Simulation summary

Formula	Space group	System	Functional	Result	experiment
Au2O(SeO3)2	Pba2	Ni on Au's site, in equilibrium with the phases into which the crystal would decompose	r²SCAN+rVV10 with HSE06 band edges	formation energy with Fermi level at valence band top (charge +1) 1.54 eV; formation energy with Fermi level at valence band top (charge 0) 1.46 eV; formation energy with Fermi level at valence band top (charge -1) 3.37 eV	-
MgSb2Te2Se2	R-3m	-	HSE06	computed band gap 0.76 eV	-
zinc nickel oxide Zn2Ni11O13	Immm	neutral nickel vacancy, nickel chemical potential at its upper limit	r²SCAN+U	formation energy 3.49 eV	-
SrCa2Mg2	P4/mbm	-	r2SCAN	field gradient Vzz (Sr) 4.88 ×10²¹ V/m²; field gradient's asymmetry (Sr) 0.00; quadrupole coupling size (Sr) 36.0 MHz; highest NQR line (Sr) 5.99 MHz; field gradient Vzz (Ca) 1.24 ×10²¹ V/m²; field gradient's asymmetry (Ca) 0.68	-
Fe-Ni-Pt compound Fe2NiPt3	Cmmm	-	r2SCAN	shear modulus 85.4 GPa; Young's modulus 227 GPa; Poisson ratio 0.33; density 15.3 g/cm³; hydrostatic bulk modulus 222 GPa; universal anisotropy index 0.70	-
Y-Ru-Al compound Y2Ru2Al	Cmce	-	r2SCAN	reflectance (450 nm) 53 %; reflectance (550 nm) 50 %; reflectance (633 nm) 54 %; reflectance (650 nm) 55 %	-
alpha″-Fe8N	-	-	r2SCAN	field gradient Vzz (N) -1.78 ×10²¹ V/m²; field gradient's asymmetry (N) 0.00; quadrupole coupling size (N) 0.880 MHz; highest NQR line (N) 0.660 MHz	-
V-W-Mo compound VW3Mo2	Cmmm	-	r2SCAN	interband ε2 (3 eV) 20; interband ε2 (5 eV) 23	-
antifluorite Li2O	-	(110) in-plane biaxial strain of +2.4%, no out-of-plane cell relaxation	r2SCAN	energy relative to the unstrained cell 5.996 meV/atom; mean in-plane stress, positive in tension 4.754 GPa	-
strontium vanadium fluoride SrVF6	P-1	-	r²SCAN+U	highest phonon frequency 720 cm-1; highest longitudinal phonon frequency at gamma 720 cm-1; mean phonon frequency 279 cm-1; Debye temperature of the mean phonon frequency 535 K; widest phonon gap 71 cm-1; zero point energy 51.9 meV/atom	-
CuF3	C2/m	-1.6% biaxial strain in the (001) plane	revM06	largest spin moment on one atom 1.255 μB	-
KIn(TeO3)2	Pnma	-	r2SCAN	distance to the next valence band 0.06 eV	-
La3S4	I-43d	-	r2SCAN	volume 24.0 Å³/atom	volume 23.52 Å³/atom (diffraction)
ZnMnGa4Se8	C2	-	r²SCAN+rVV10	electron effective mass 0.22 m_e	-
Ca-Rh-Cu-Ga compound Ca2RhCu3Ga4	P-4m2	-	r2SCAN	permittivity at 633 nm (ε1) -15; permittivity at 633 nm (ε2) 15	-
AlGaAsSb	P3m1	(0001) in-plane biaxial strain of -1.2%	PBEsol on HSE06 bands + SOC	electron mobility at 300 K (mean over directions) 1067 cm²/(V s); electron mobility at 300 K (in the strained plane, on average) 1119 cm²/(V s); electron mobility at 300 K (normal to the strained plane) 961.9 cm²/(V s); hole mobility at 300 K (mean over directions) 1386 cm²/(V s); hole mobility at 300 K (in the strained plane, on average) 1930 cm²/(V s); hole mobility at 300 K (normal to the strained plane) 298.9 cm²/(V s)	-
cadmium beryllium selenide CdBeSe2	I-42d	-	r2SCAN	mean phonon frequency (Cd) 102 cm-1; mean phonon frequency (Be) 439 cm-1; mean phonon frequency (Se) 158 cm-1	-
MoN2F4	P-1	at 4 GPa	optB88-vdW	magnetic moment 0.29 μB/atom	-
rubidium holmium magnesium chloride RbHoMgCl6	P-31c	-	r²SCAN+rVV10	volume 30.3 Å³/atom	-
SrBaTe2O8	R-3	-	HISS+SOC	lowest optical phonon at the zone centre (negative if imaginary) -46.28 cm⁻¹	-
iron nickel antimonide FeNiSb4	P2/m	-	r2SCAN	sizes of spin moments (with spin-orbit coupling, Fe) 1.45 μB	-
Sc2Mg3Pb3	P63/mcm	-	r2SCAN	density 6.49 g/cm³; energy above competing phases 36 meV/atom; cohesive energy 3.02 eV/atom; states at Fermi level 0.26 per eV per atom	-
Ta4GeSiC2	P-6m2	-	r2SCAN	bulk modulus 230 GPa	-
PtK2As2Se6	P-3	-	r²SCAN+rVV10	energy above hull 20 meV/atom; cohesive energy 3.37 eV/atom; density 5.08 g/cm³; formation energy with spin-orbit coupling -0.617 eV/atom	-